DFT results

formula & symmetry & system & experiment & theory & remark & result \\
\hline
Co$_6$IrNi$_5$ & Cmmm & - & - & r2SCAN & - & longest Ir–neighbour distance in the first coordination sphere 2.568 Å \\
Rb3Sn4Cl12 & Im-3 & - & - & r2SCAN+rVV10 & - & magnetic moment 0.00 μB/atom \\
YAlSi & Cmcm & - & - & r2SCAN + SOC & The undoped crystal's own electrons and holes change the coefficient by 10 μV/K or more up to 10²¹ per cm³ at 300 K, up to 10²¹ at 600 K and up to 10²¹ at 900 K, and the second set's often at heavier doping and lower temperature too. Those values hang on the overlap, and on giving electrons and holes the same relaxation time. r2SCAN can close a real gap & thermopower S (undoped, T = 300 K) 4 μV K⁻¹; thermopower S (undoped, T = 600 K) 7 μV K⁻¹; thermopower S (undoped, T = 900 K) 9 μV K⁻¹ \\
Ag$_2$Ga$_2$SeTe$_3$ & C2 & - & - & r2SCAN+rVV10 and r2SCAN & - & dimensionless Fröhlich coupling strength for electrons 0.150; stabilisation energy of the electron polaron 3.5 meV; electron polaron effective mass 0.087 mₑ; α$_h$ 0.275; E$_b$ (hole polaron) 6.5 meV; ⟨ħω_LO⟩ 24 meV \\
NbPdTe5 & Pnma & - & - & HSE06 & - & computed band gap E$_g$ 0.00 eV \\
BiIn$_3$Sb$_2$Te$_9$ & Cm & 2D slab, 2-layer slab & - & HSE12s & - & computed direct gap E$_g$,dir 0.711 eV \\
Nb$_2$O$_5$ & C2/m & - & Nb2O5 (orthorhombic, Pbam): band gap = 3.5 eV & r2SCAN & doubtful: a label or description may not fit the structure that was computed & computed direct gap E$_g$,dir 3.123 eV \\
BiLu$_3$O$_3$ & C2/m & - & - & HSE06 & - & computed smallest valence-to-conduction band separation at the same k-point 0.89 eV; computed fundamental gap including spin–orbit effects 0.47 eV; computed direct gap E$_g$,dir with spin-orbit coupling included 0.79 eV \\
N$_3$ScY$_2$ & P$\bar{3}$m1 & n-type carriers & - & r2SCAN + SOC & The undoped crystal's own electrons and holes change the coefficient by 10 μV/K or more up to 10¹⁸ per cm³ at 600 K and up to 10¹⁹ at 900 K, and the second set's often at heavier doping and lower temperature too. Those values hang on the gap, and on giving electrons and holes the same relaxation time. r2SCAN usually makes a gap too narrow. HSE06 gives these bands a gap of 0.98 eV & maximum power factor divided by relaxation time at room temperature 9.6 ×10¹⁰ W/(m K² s); maximum power factor divided by relaxation time at 600 K 26 ×10¹⁰ W/(m K² s); maximum power factor divided by relaxation time at 900 K 46 ×10¹⁰ W/(m K² s) \\
amorphous Si10Se90 & - & - & - & r2SCAN+rVV10 & a learned potential made the glass & harmonic vibrational heat capacity per unit mass at 500 K 0.329 J/(g K); harmonic vibrational heat capacity per unit mass at 600 K 0.332 J/(g K) \\
orthorhombic In$_2$O$_{12}$W$_3$ & - & neutral oxygen vacancy, O-rich conditions & - & r2SCAN & - & defect formation enthalpy ΔH$_f$ 4.79 eV \\
cubic NbN(100)/hexagonal ZnO(10$\bar{1}$0) junction & - & - & - & r2SCAN+rVV10 & this method failed a lab check: work of separation & work of separation 1.57 J m⁻² \\
YAsSe4 & P-1 & - & - & r2SCAN+rVV10 & - & stiffness coefficient c$_{24}$ -3.3 GPa; stiffness coefficient c$_{25}$ 0.0 GPa; stiffness coefficient c$_{26}$ 2.5 GPa; stiffness coefficient c$_{34}$ 4.3 GPa; stiffness coefficient c$_{35}$ -0.4 GPa; stiffness coefficient c$_{36}$ 0.9 GPa \\
rock-salt TiN & Fm-3m & - & volume = 9.49 Å³/atom (diffraction) & r2SCAN & - & atomic volume 9.5 Å^3/atom \\
Ir$_4$La$_2$MnP$_3$ & P$\bar{4}$m2 & - & - & r2SCAN & metallic, and in good metals electrons carry most of the heat & bulk-to-shear modulus ratio 2.17; longitudinal elastic wave velocity (v$_l$) 5.01 km s⁻¹; shear sound velocity 2.68 km s⁻¹; average elastic wave velocity v$_m$ 2.99 km s⁻¹; θ$_D$ 345 K; glass limit of κ$_{lat}$ 0.87 W/m·K \\
Ti5Al2C2N & R-3m & - & - & r2SCAN & - & unscreened free-carrier plasma energy ħω_p 3.02 eV; smallest principal Drude plasma energy ħω_p 1.96 eV; lowest-energy plasmon 16.83 eV; solar-weighted absorptance of an optically thick sample 48 %; daylight transmittance of a 10 nm film 24 %; spectral width of the indefinite-permittivity range 0.00 eV \\
RuTa$_2$Zr$_2$ & I4/mmm & - & - & r2SCAN & - & formation energy -0.23 eV atom⁻¹ \\
AlN & P4$_2$/mnm & - & AlN (P63mc): cohesive energy = 267 kcal/mol; AlN (hexagonal, P63mc): density = 3.26 g/cm³ (theoretical) & r2SCAN & - & E above hull 33 meV atom⁻¹; E$_{coh}$ 5.79 eV atom⁻¹; mass density 3.14 g/cm^3 \\
GeO$_6$SrTe & P312 & - & - & r2SCAN & - & mass density 5.25 g/cm^3; signed distance to the hull of all other phases (positive above) -62 meV atom⁻¹; E$_{coh}$ 4.74 eV atom⁻¹ \\
BaGd$_2$O$_5$Zn & Pnma & - & - & HSE06 & - & computed smallest valence-to-conduction band separation at the same k-point 4.57 eV \\
La$_3$NSe$_3$ & Pnma & - & - & r2SCAN and r2SCAN+rVV10 & - & low-frequency dielectric constant 19.4 \\
Li$_2$S$_4$SiSn & Cm & tin-119 Mössbauer spectra & - & r2SCAN & - & chemical isomer shift of tin relative to SnO$_2$ or CaSnO$_3$ 3.69 mm/s; Sn quadrupole splitting 1.01 mm/s; EFG V$_{zz}$ (Sn) -12.1 ×10²¹ V/m²; tin electric field gradient (EFG) asymmetry parameter 0.11 \\
Tl5PS4Cl2 & Amm2 & - & - & r2SCAN + SOC & - & valence-band spin-splitting energy 0.00 meV; conduction-band spin splitting Δ$_c$ 0.00 meV; conduction-band spin-splitting coefficient α 0.11 eV Å \\
Pt$_5$Si & C2/m & - & - & r2SCAN & - & average net Bader charge per Pt atom -0.35 e; average net Bader charge per Si atom 1.73 e \\